Compound	Symmetry	Method	Remark	Result	measured
KBC9N3F5	P2_1/c, no. 14	r2SCAN	-	calculated Eg^dir 4.36 eV	-
Bi2AuNpO8	P-1, no. 2	HSE06	-	calculated Eg^dir 2.34 eV; calculated SOC-corrected band gap 2.02 eV; calculated smallest same-k valence-to-conduction gap with SOC 2.16 eV	-
Nb3TeI6Br	P3m1, no. 156	HSE06	-	calculated Eg^dir 1.16 eV	-
tetragonal erbium phosphate	-	HSE06	4f levels left out	calculated Eg^dir 8.08 eV	-
Cu2CoO3	Pmmn, no. 59	HSE06	-	calculated Eg^dir 3.33 eV	Cu2CoO3 (Pmmn): band gap 1.34 eV (nanostructure, diffuse reflectance)
KIn(TeO3)2	Pnma	HSE06+D3	-	calculated Eg^dir 3.96 eV	-
magnesium antimonide	C2/m, no. 12	HSE06	-	calculated Eg^dir 1.35 eV; calculated SOC-corrected band gap 0.73 eV; calculated smallest same-k valence-to-conduction gap with SOC 1.31 eV	Mg3Sb2 (P-3m1): band gap 0.82 eV (0 K)
Mg2ZnV2O8	Cmce, no. 64	HSE06	-	calculated Eg^dir 4.97 eV; density ρ 3.97 g/cm³; formation energy with respect to competing phases 8 meV/atom	-
ZnN2H4Te	P2_1, no. 4	HSE06	-	calculated Eg^dir 3.37 eV; calculated SOC-corrected band gap 3.28 eV; calculated smallest same-k valence-to-conduction gap with SOC 3.28 eV	-
Ag2CdSiS4	I-42m, no. 121	HSE06	-	calculated Eg^dir 2.25 eV; calculated SOC-corrected band gap 2.09 eV	Ag2CdSiS4 (Pmn21): band gap 2.56 eV (powder, diffuse reflectance)
RuSbAs	Pmn2_1, no. 31	HSE06	-	calculated Eg^dir 1.18 eV; calculated SOC-corrected band gap 0.72 eV; calculated smallest same-k valence-to-conduction gap with SOC 1.17 eV	-
Co2O(PO4)	C2/c, no. 15	HSE06	-	calculated Eg^dir 2.33 eV	-